We ran r2SCAN + spin-orbit coupling on Fe₆Pd₅Pt in Immm and found that its total spin magnetisation (μ₀M_spin) is 1.49 T.
We ran r2SCAN + spin-orbit coupling on Cu₂MnAlSe₄ in I-4 and found that its total spin magnetisation (μ₀M_spin) is 0.26 T.
We ran r2SCAN + spin-orbit coupling on Mn₄Ni₁₅Zn in P4/mmm and found that its total spin magnetisation (μ₀M_spin) is 1.22 T.
We ran r2SCAN + spin-orbit coupling on Ta₂NbFe₈Ga in P3m1 and found that its total spin magnetisation (μ₀M_spin) is 1.17 T.
When Ti₄Co₃Ir in R-3m is calculated with r2SCAN + spin-orbit coupling, the total spin magnetisation (μ₀M_spin) is 0.37 T.
When WPd₆Al in P4/mmm is calculated with r2SCAN + spin-orbit coupling, the total spin magnetisation (μ₀M_spin) is 0.06 T.
When Ni6IrPd in P4/mmm is calculated with r2SCAN + spin-orbit coupling, the total spin magnetisation (μ₀M_spin) is 0.77 T.
When WCo₂Pt in I-4m2 is calculated with r2SCAN + spin-orbit coupling, the total spin magnetisation (μ₀M_spin) is 0.57 T.
We ran r2SCAN + spin-orbit coupling on FeNiB in Pnma and found that its total spin magnetisation (μ₀M_spin) is 1.21 T.
We ran r2SCAN + spin-orbit coupling on Fe₂Ni₇ in P-62m and found that its total spin magnetisation (μ₀M_spin) is 1.25 T.
When Ni₂Pt₆Ga in P4₂/mnm is calculated with r2SCAN + spin-orbit coupling, the total spin magnetisation (μ₀M_spin) is 0.23 T.
We ran r2SCAN + spin-orbit coupling on Fe₂CoPdN in P4/mmm and found that its total spin magnetisation (μ₀M_spin) is 1.61 T.
When V₃Mn₂Ni in P4/mmm is calculated with r2SCAN + spin-orbit coupling, the total spin magnetisation (μ₀M_spin) is 0.27 T.
We ran r2SCAN + spin-orbit coupling on Y₂Fe₂Co₁₅ in R-3m and found that its total spin magnetisation (μ₀M_spin) is 1.47 T.
When Zr6Co5Rh in Cmmm is calculated with r2SCAN + spin-orbit coupling, the total spin magnetisation (μ₀M_spin) is 0.33 T.
We ran r2SCAN + spin-orbit coupling on Ca2LaNi3Pt6 in R-3m and found that its total spin magnetisation (μ₀M_spin) is 0.09 T.
When VCr₂Fe in F-43m is calculated with r2SCAN + spin-orbit coupling, the total spin magnetisation (μ₀M_spin) is 0.20 T.
When CrNi₅Sb in P4/mmm is calculated with r2SCAN + spin-orbit coupling, the total spin magnetisation (μ₀M_spin) is 0.38 T.
We ran r2SCAN + spin-orbit coupling on FeCo₆Ge in P-6m2 and found that its total spin magnetisation (μ₀M_spin) is 1.67 T.
When MnCoRhSb in F-43m is calculated with r2SCAN + spin-orbit coupling, the total spin magnetisation (μ₀M_spin) is 1.19 T. In experiments on MnCoRhSb (alloy, F-43m), the saturation moment per atom is 1.375 μB (5 K, SQUID magnetometry).
When Ni15PdGe4 in P4/mmm is calculated with r2SCAN + spin-orbit coupling, the total spin magnetisation (μ₀M_spin) is 0.22 T.
We ran r2SCAN + spin-orbit coupling on CrNi₂Pd₆ in C2/m and found that its total spin magnetisation (μ₀M_spin) is 0.06 T.
When Fe₂NiRh in I4/mmm is calculated with r2SCAN + spin-orbit coupling, the total spin magnetisation (μ₀M_spin) is 1.84 T.
When Sc₂VInC in P4/mmm is calculated with r2SCAN + spin-orbit coupling, the total spin magnetisation (μ₀M_spin) is 0.25 T.